DFT results

Within OFR2, TiGeSi [C2/m] (remark: doubtful: it includes the strain energy of another functional's geometry) is found to have an E<sub>f</sub> of -0.27 eV per atom. HfNb<sub>3</sub> [Immm] was studied in r2SCAN, where its B<sub>0</sub> equals 151 GPa. Within r2SCAN, CaYCuTeS<sub>2</sub> [Cmcm] is found to have an Y 4d orbital occupancy per atom of 1.9, a Cu 3d orbital occupancy per atom of 9.8, a copper 3d band centre (filled states only, valence band top at zero) of -2.62 eV, a Te 5s orbital occupancy per atom of 1.8, a tellurium 5s band centre (filled states only, valence band top at zero) of -11.41 eV and a Te 5p orbital occupancy per atom of 4.9. A substitutional aluminum impurity at the boron site (Al<sub>B</sub>) in h-boron nitride [P6<sub>3</sub>/mmc] was studied in r2SCAN (remark: some electrons of Al_B(-2) may be the host's own), where its metastable charge-state transition level (-/2-) referenced to the VBM equals 4.61 eV. Fe<sub>7</sub>Ga<sub>12</sub> [P-1] was studied in r2SCAN, where its atomic volume equals 14.0 A^3/atom. Within PBEsol + spin-orbit coupling, Hf<sub>3</sub>Ge<sub>2</sub> [P4/mbm] is found to have a bulk resistivity at room temperature of 41.0 uOhm cm. Experimentally, it has a resistivity of 110 μΩ cm (polycrystal, 293 K, four-probe). FeTaO4 [P2/c] was studied in r²SCAN+U, where its energy separation to the next valence band of the same spin equals 0.12 eV. Within r2SCAN, silver tetrathioarsenate [Pmn2<sub>1</sub>] is found to have a convex hull distance ΔE<sub>hull</sub> of 0.0 meV per atom, a cohesive energy of 3.06 eV per atom and a crystal density of 4.84 g cm⁻³.